Calculated properties

r2SCAN meta-GGA run on Zr2FeSb in #11 finished: average on-site plus induced spin moment μ_s per Fe = 1.35 Bohr magnetons
r2SCAN meta-GGA run on NiGe2 in #64, indium dissolved at low concentration (remark: it replaces Ge; with a chemical potential of 0.0 eV for the replaced atom) finished: solution energy relative to the elemental solute = -0.16 eV
r2SCAN meta-GGA run on Bi4FeS7 in C2/m finished: mean-field critical temperature = 127 K, Weiss temperature = -47 K, bandwidth of spin-wave excitations = 22 meV
r2SCAN shifted to the HSE06 gap run on LaAgGe2S6 in #15 finished: n_∞ = 2.48, electronic contribution to the dielectric constant = 6.15, index of refraction at 589 nm = 2.68, birefringence Δn at long wavelengths = 0.096, birefringence at 589 nm = 0.108, photon energy at which the direct absorption coefficient reaches 1 μm⁻¹ = 2.69 eV
r2SCAN meta-GGA run on Ni2PdSi4 in #166 finished: mean imaginary part of the interband dielectric function from 800 to 2500 nm = 16
r2SCAN with HSE06 band edges run on beta-Y2Si2O7, Al replacing Si (Al_Si), at the chemical potential limit most favorable to the defect finished: ΔE_f(q = +2) with the Fermi energy at the VBM = 2.86 eV, ΔE_f(q = +1) with the Fermi energy at the VBM = 2.35 eV, ΔE_f(q = 0) with the Fermi energy at the VBM = 2.23 eV, ΔE_f(q = -1) with the Fermi energy at the VBM = 3.52 eV
r2SCAN+U run on BaNiP2O7 in #2, at a temperature of 300 K finished: κ_L along a in a single 100 nm grain = 2.7 W/(m·K), b-axis lattice thermal conductivity of a single 100 nm grain = 1.1 W/(m·K), grain-interior phonon thermal conductivity parallel to c at 100 nm grain size = 1.6 W/(m·K)
r2SCAN meta-GGA run on K2HgF5 in #15 finished: volume per atom = 18.5 Å^3/atom
HSE06 hybrid DFT run on LiSi3BO8 in #1 finished: formation enthalpy = -2.76 eV atom⁻¹
r2SCAN meta-GGA run on Hf3Zr4Co2 in #12 finished: maximum ρλ over the transport axes = 32.8 ×10⁻¹⁶ Ω m²
r2SCAN meta-GGA run on PrPtSn in #62 finished: shear modulus = 44.4 GPa, Young's modulus = 117 GPa, Poisson's ratio = 0.32, density = 10.7 g/cc, modulus of hydrostatic compression = 105 GPa, universal elastic anisotropy (A_U) = 0.29
HSE06 hybrid DFT run on hcp Ag finished: calculated band gap = 0.00 eV [measured: Ag (Fm-3m): band gap 0 eV (a metal, no gap)]
r2SCAN meta-GGA run on Hf2Pt9Al in #123 finished: compression modulus = 248 GPa
r2SCAN+rVV10 with HSE06 band edges run on Cu2Al2Te3S in #5, Mg replacing Cu (Mg_Cu), at the chemical potential limit most favorable to the defect finished: ΔE_f(q = +1) with the Fermi energy at the VBM = 0.17 eV, ΔE_f(q = -1) with the Fermi energy at the VBM = 3.96 eV, ΔE_f(q = -2) with the Fermi energy at the VBM = 6.57 eV
r2SCAN meta-GGA run on Pd8AgAl2 in Immm finished: ε′(633 nm) = -7.5, imaginary part of the relative permittivity at 633 nm = 20
r2SCAN + SOC run on Ba2Sr2As2O in #139, hole carriers (remark: The undoped crystal's own electrons and holes change the coefficient by 10 μV/K or more up to 10¹⁸ per cm³ at 900 K, and the second set's often at heavier doping and lower temperature too. Those values hang on the gap, and on giving electrons and holes the same relaxation time. r2SCAN usually makes a gap too narrow. HSE06 gives these bands a gap of 1.07 eV) finished: peak τ-scaled power factor σS²/τ at room temperature = 3.3 ×10¹⁰ W/(m K² s), peak τ-scaled power factor σS²/τ at 600 K = 14 ×10¹⁰ W/(m K² s), peak τ-scaled power factor σS²/τ at 900 K = 28 ×10¹⁰ W/(m K² s)